Simulation summary

Crystal & Symmetry & lab value & Theory & Result \\
\hline
K$_2$PdO$_2$ & Immm, orthorhombic & density 4.44 g/cm³ (X-ray density, X-ray diffraction) & r2SCAN & ρ$_{calc}$ 4.47 g cm⁻³; E$_{hull}$ (compound itself excluded from the hull) -74 meV per atom; atomization energy per atom 3.48 eV per atom \\
LaRhH$_3$ & Pm-3m, cubic & - & r2SCAN & ρ$_{calc}$ 7.47 g cm⁻³; E$_{hull}$ (compound itself excluded from the hull) 10 meV per atom; Fermi-level density of states 0.34 per eV per atom \\
BaBe$_2$N$_2$ & I4/mcm, tetragonal & a = 5.665, c = 8.394 Å (powder, Rietveld refinement) & PBEsol & ρ$_{calc}$ 4.628 g cm⁻³; ⟨d$_{NN}$⟩ 1.900 angstrom; lattice parameter along the a axis 5.642 angstrom; lattice parameter c 8.267 angstrom; avg. NN distance at the Ba site (16 neighbors) 2.990 angstrom \\
Ta2NbC3 & P-62m & - & PBEsol & ρ$_{calc}$ 12.00 g cm⁻³; ⟨d$_{NN}$⟩ 2.254 angstrom; lattice parameter along the a axis 5.237 angstrom; lattice parameter c 2.859 angstrom; mean interatomic distance between carbon and its 6 nearest neighbouring atoms 2.256 angstrom \\
Ce$_2$YScO$_6$ & P2$_1$/c, monoclinic & - & r2SCAN & ρ$_{calc}$ 6.02 g cm⁻³; E$_{hull}$ (compound itself excluded from the hull) 32 meV per atom; atomization energy per atom 7.06 eV per atom \\
CaMg$_3$Mn$_2$N$_4$ & P3m1, trigonal & - & r2SCAN & ρ$_{calc}$ 3.84 g cm⁻³; atomization energy per atom 4.02 eV per atom \\
Pt$_2$B & P-3m1, trigonal & - & r2SCAN+rVV10 & ρ$_{calc}$ 17.02 g cm⁻³; E$_{hull}$ (compound itself excluded from the hull) 101 meV per atom; atomization energy per atom 6.35 eV per atom; Fermi-level density of states 0.30 per eV per atom \\
SrCa$_3$MnO$_5$ & Cm, monoclinic & - & r2SCAN+U & ρ$_{calc}$ 4.10 g cm⁻³; E$_{hull}$ (compound itself excluded from the hull) 45 meV per atom \\